Computed values

We ran PBEsol+DMFT on HfVSn₂S₈ [P3m1] (under biaxial strain of -0.5% in the (0001) plane) and found that its electronic heat capacity coefficient γ is 50.54 mJ/(mol K²). We ran r2SCAN on La₂TiPt₃Ga₄ [P4̄m2] and found that its energy above hull is 60 meV/atom, its cohesive energy is 5.05 eV/atom, its states at Fermi level is 0.62 per eV per atom, its unenhanced Sommerfeld coefficient is 14.6 mJ/(mol K²), its density is 9.99 g/cm³ and its formation energy with spin-orbit coupling is -0.946 eV/atom. We ran PBEsol+DMFT on CaNi₂Sb₂O₄Se₂ [I4/mmm] (uniaxial strain ∥ [110]: +1.2%) and found that its electronic heat capacity coefficient γ is 13.38 mJ/(mol K²). When Hf₂Ti₃Fe₂ [C2/m] is calculated with r2SCAN, the energy above hull is 99 meV/atom, the cohesive energy is 5.19 eV/atom, the states at Fermi level is 0.99 per eV per atom, the unenhanced Sommerfeld coefficient is 16.31 mJ/(mol K²), the density is 8.74 g/cm³ and the formation energy with spin-orbit coupling is -0.040 eV/atom. When Ag₃CoAl₄ [P4/mmm] is calculated with PBEsol+DMFT, the electronic heat capacity coefficient γ is 10.368 mJ/(mol K²). When Y₁₉.₈Hf₁₆.₈O₆₃.₄ glass is calculated with r2SCAN+rVV10 (remark: a learned potential made the glass), the vibrational entropy at 300 K is 2.54 k_B per atom and the zero-point energy is 62.8 meV/atom. We ran r2SCAN+U, quasi-harmonic to first order, at constant pressure, with the electrons' part, if any on Pt2TiO6 [Pnma] and found that its heat capacity at constant pressure at 300 K by r2SCAN+U is 161.1 J/(mol K). We ran PBEsol+DMFT on ZrV₂N [Cmmm] and found that its electronic heat capacity coefficient γ is 12.748 mJ/(mol K²). We ran r2SCAN on Nb₄AlC₂Sb [P6̄m2] and found that its energy above hull is 69 meV/atom, its cohesive energy is 6.39 eV/atom, its states at Fermi level is 0.30 per eV per atom, its unenhanced Sommerfeld coefficient is 5.68 mJ/(mol K²), its density is 7.41 g/cm³ and its formation energy with spin-orbit coupling is -0.502 eV/atom. We ran LDA on VCr [Pm3̄m] and found that its mean linear thermal expansion coefficient at 300 K is 6.756 10⁻⁶/K, its mean Grüneisen parameter at 300 K is 1.605, its heat capacity at constant pressure at 300 K is 45.58 J/(mol K) and its entropy at 298.15 K is 46.82 J/(mol K). When orthorhombic CaVO3 [Pnma] is calculated with PBEsol+DMFT, the electronic heat capacity coefficient γ is 8.800 mJ/(mol K²). Measurements on it find a Sommerfeld coefficient of 9.25 mJ/(mol K²) (below 20 K, by heat-pulse calorimetry, on a polycrystal). When La₅Cu₂ [C2/c] is calculated with r2SCAN, the energy above hull is 25 meV/atom, the cohesive energy is 3.99 eV/atom, the states at Fermi level is 1.03 per eV per atom, the unenhanced Sommerfeld coefficient is 16.94 mJ/(mol K²) and the density is 6.38 g/cm³. When Zr2IrGa [P21/m] is calculated with r2SCAN, the energy above hull is 9 meV/atom, the cohesive energy is 6.17 eV/atom, the states at Fermi level is 0.53 per eV per atom, the unenhanced Sommerfeld coefficient is 5.04 mJ/(mol K²), the density is 9.65 g/cm³ and the formation energy with spin-orbit coupling is -0.842 eV/atom. We ran r2SCAN on Zr₁₀AlSnSb₄ [I422] and found that its energy above hull is 0.0 meV/atom, its cohesive energy is 5.38 eV/atom, its states at Fermi level is 0.59 per eV per atom, its unenhanced Sommerfeld coefficient is 22.2 mJ/(mol K²), its density is 7.32 g/cm³ and its formation energy with spin-orbit coupling is -0.757 eV/atom. We ran r2SCAN on Mg3Ru2IrSn3 [P-62m] and found that its energy above hull is 113 meV/atom, its cohesive energy is 4.04 eV/atom, its states at Fermi level is 0.44 per eV per atom, its unenhanced Sommerfeld coefficient is 9.36 mJ/(mol K²), its density is 8.69 g/cm³ and its formation energy with spin-orbit coupling is -0.187 eV/atom. We ran r2SCAN on CoRh [Pmma] and found that its energy above hull is 32 meV/atom, its cohesive energy is 5.08 eV/atom, its states at Fermi level is 0.75 per eV per atom, its unenhanced Sommerfeld coefficient is 3.54 mJ/(mol K²) and its density is 10.69 g/cm³.